First-principles data

GGA-PBEsol gives Hg4Te3S in P-43m a mean atomic volume of 32.2 Å³ per atom.
MACE-MPA-0 (machine-learned potential) predicts that orthorhombic Pd5Al in No. 59 (remark: without LO-TO splitting) has an ω_max(Γ) of 216 1/cm.
r²SCAN predicts that hexagonal W2AlB in No. 194 has a ΔE_f of -0.14 eV atom⁻¹.
r2SCAN with HSE06 band edges predicts that Se on Zn's site in ZnBe2Se3 in Cc has a (2+/+) CTL above the VBM of 0.23 eV, a (2+/+) CTL below the CBM of 3.30 eV, a (+/0) CTL above the VBM of 0.84 eV, a (+/0) CTL below the CBM of 2.69 eV, a (0/−) CTL above the VBM of 2.05 eV and a (0/−) CTL below the CBM of 1.48 eV.
r²SCAN gives a P-for-N substitution (P_N) (site 2 of 6) in trigonal Nb5V2CN6 in No. 156 (5.56% P) a lattice parameter along the a axis of 2.940 Å, a c-axis length of 19.76 Å, a ⟨d_NN⟩ (dopant site, 6-fold coordination) of 2.330 Å and a volume change per atom of 2.299 %.
r2SCAN with HSE06 band edges gives Cr on Sn's site in NaSn2(PO4)3 in R-3c a free-to-bound emission linewidth at room temperature (electron capture in charge state 0) of 0.78 eV.
HSE06 gives Se in place of As or P at the interface of In0.5Al0.5As on InP(001) (1.43×10¹⁴ per cm²) an energy to transfer the dopant from the InP interior to the interface of 0.00 eV, an energy to transfer the dopant from the In0.5Al0.5As interior to the interface of -0.09 eV and a partitioning energy (bulk In0.5Al0.5As minus bulk InP) of 0.09 eV.
r2SCAN+rVV10 predicts that the (101) face of tetragonal HgCdSe2 in No. 122 (top layer half a layer of Hg, then Se and Hg, from the bulk band edges) has a surface ionisation energy of 5.98 eV.
r²SCAN gives hexagonal Sr2AuGa3 in No. 187 a mean atoms-in-molecules (AIM) basin volume for Sr of 20.5 Å3, a mean atoms-in-molecules (AIM) basin volume for Au of 32.7 Å3 and a mean atoms-in-molecules (AIM) basin volume for Ga of 27.1 Å3.
r²SCAN gives ZnSc2O4 in Fd-3m a depth of the hole polaron level of 0.97 eV and a hole self-trapping energy of 0.13 eV.
HSE06 predicts that tetragonal Cr2Cu2As3O in No. 129 has a theoretical electronic band gap of 0.00 eV.
HSE06+D3 gives chalcopyrite silver aluminium telluride a theoretical electronic band gap of 2.31 eV. Measurements on it find a band gap of 2.27 eV (300 K, room-temperature measurement quoted from Tell et al.).